Calculated properties

Calculations on Ga4Te3 (Pnnm, orthorhombic) with r2SCAN+rVV10 yield a G-modulus of 25.7 GPa, a modulus of elasticity of 61.8 GPa, a ν of 0.20, a ρ_calc of 5.95 g cm⁻³, a bulk modulus of 32.3 GPa and an A^U of 1.4. Calculations on C2ScSn2Zr3 (P3m1, trigonal) with DFT (r2SCAN) yield a G-modulus of 83.9 GPa, a modulus of elasticity of 206 GPa, a ν of 0.23, a ρ_calc of 6.65 g cm⁻³, a bulk modulus of 127 GPa and an A^U of 0.01. With DFT (r2SCAN), we obtain for Zn2SiO4-III (Pnma) a G-modulus of 38 GPa and a modulus of elasticity of 99 GPa. Calculations on Ag3MgSn (Cmcm, orthorhombic) with DFT (r2SCAN) yield a G-modulus of 21 GPa and a modulus of elasticity of 58 GPa. With DFT (r2SCAN), we obtain for Ag3HgAl2 (P-6m2) a G-modulus of 35 GPa and a modulus of elasticity of 93 GPa. Calculations on AsSbSr3 (Pmmn, orthorhombic) with r2SCAN+rVV10 yield a G-modulus of 22.1 GPa, a modulus of elasticity of 55.0 GPa, a ν of 0.25, a ρ_calc of 4.34 g cm⁻³, a bulk modulus of 35.6 GPa and an A^U of 0.26. Calculations on CoIn5Sc (P4/mmm, tetragonal) with DFT (r2SCAN) yield a G-modulus of 38.1 GPa, a modulus of elasticity of 98.7 GPa, a ν of 0.30, a ρ_calc of 7.68 g cm⁻³, a bulk modulus of 80.6 GPa and an A^U of 0.09. With DFT (r2SCAN), we obtain for cubic double perovskite Ba2MgO6W a G-modulus of 82.1 GPa, a modulus of elasticity of 205 GPa, a ν of 0.25, a ρ_calc of 7.20 g cm⁻³, a bulk modulus of 136 GPa and an A^U of 0.30. In experiments on Ba2MgO6W (Fm-3m), the bulk modulus is 137 GPa (powder, high-pressure equation of state). With DFT (r2SCAN), we obtain for CuGa4Pt2Sr (R-3m, rhombohedral) a G-modulus of 23.7 GPa, a modulus of elasticity of 64.9 GPa, a ν of 0.37, a ρ_calc of 9.34 g cm⁻³, a bulk modulus of 77.9 GPa and an A^U of 9.4. Calculations on La4MgRh (F-43m, cubic) with DFT (r2SCAN) yield a G-modulus of 17.0 GPa, a modulus of elasticity of 45.0 GPa, a ν of 0.33, a ρ_calc of 6.07 g cm⁻³, a bulk modulus of 43.2 GPa and an A^U of 0.18. Calculations on Ga4MgRh5 (P4/mmm, tetragonal) with DFT (r2SCAN) yield a G-modulus of 89.4 GPa, a modulus of elasticity of 231 GPa, a ν of 0.29, a ρ_calc of 9.88 g cm⁻³, a bulk modulus of 187 GPa and an A^U of 0.01. With DFT (r2SCAN), we obtain for GaMnS7Sm3 (P6_3, hexagonal) a G-modulus of 34.9 GPa, a modulus of elasticity of 88.4 GPa, a ν of 0.27, a ρ_calc of 5.12 g cm⁻³, a bulk modulus of 62.9 GPa and an A^U of 0.35. With r2SCAN+rVV10, we obtain for GeSe2Sn (Pmc2_1, orthorhombic) a G-modulus of 20.6 GPa, a modulus of elasticity of 50.4 GPa, a ν of 0.22, a ρ_calc of 5.73 g cm⁻³, a bulk modulus of 28.2 GPa and an A^U of 1.4. With DFT (r2SCAN), we obtain for CaO9P3 (C222_1, orthorhombic) a G-modulus of 24.8 GPa, a modulus of elasticity of 64.2 GPa, a ν of 0.29, a ρ_calc of 2.64 g cm⁻³, a bulk modulus of 50.9 GPa and an A^U of 0.99. Calculations on C9H12BIO5 (P-1, triclinic) with r2SCAN+rVV10 yield a G-modulus of 6.5 GPa, a modulus of elasticity of 17.1 GPa, a ν of 0.31, a ρ_calc of 2.04 g cm⁻³, a bulk modulus of 13.7 GPa and an A^U of 4.6. With DFT (r2SCAN), we obtain for SrCo2Al9 (P6/mmm) a G-modulus of 67.3 GPa, a modulus of elasticity of 162 GPa, a ν of 0.20, a ρ_calc of 3.58 g cm⁻³, a bulk modulus of 91.1 GPa and an A^U of 0.09. Measurements on SrCo2Al9 (P6/mmm) find a density of 3.49 g/cm³ (single crystal, measured density). Calculations on Cu2FeI4 (I-4) with r2SCAN+rVV10 yield a G-modulus of 12 GPa and a modulus of elasticity of 32 GPa. With r2SCAN+U, we obtain for NaMg5Ni2O8 (Immm) a G-modulus of 109 GPa and a modulus of elasticity of 267 GPa. With DFT (r2SCAN), we obtain for Ba3Nb2O9Zr (P-3m1, trigonal) a G-modulus of 95 GPa. With DFT (r2SCAN), we obtain for La2ScSi2 (P4/mbm, tetragonal) a G-modulus of 48.0 GPa, a modulus of elasticity of 118 GPa, a ν of 0.22, a ρ_calc of 4.92 g cm⁻³, a bulk modulus of 70.6 GPa and an A^U of 0.48. With r2SCAN+rVV10, we obtain for BiInS2 (R-3m, rhombohedral) a G-modulus of 19.2 GPa, a modulus of elasticity of 52.5 GPa, a ν of 0.37, a ρ_calc of 6.35 g cm⁻³, a bulk modulus of 63.9 GPa and an A^U of 8.7. Calculations on Mg6NSi2 (Fm-3m, cubic) with DFT (r2SCAN) yield a G-modulus of 45.8 GPa, a modulus of elasticity of 112 GPa, a ν of 0.23, a ρ_calc of 2.37 g cm⁻³, a bulk modulus of 68.4 GPa and an A^U of 0.31. Calculations on CaGaLiN2 (P2_1/c, monoclinic) with DFT (r2SCAN) yield a G-modulus of 91.9 GPa, a modulus of elasticity of 218 GPa, a ν of 0.18, a ρ_calc of 4.10 g cm⁻³, a bulk modulus of 115 GPa and an A^U of 0.14. In the lab, CaGaLiN2 (monoclinic) shows a density of 4.042 g/cm³ (173 K, calculated from X-ray cell). With r2SCAN+rVV10, we obtain for Cu2ZnSiS4 (Pmn21) a G-modulus of 38 GPa and a modulus of elasticity of 100 GPa.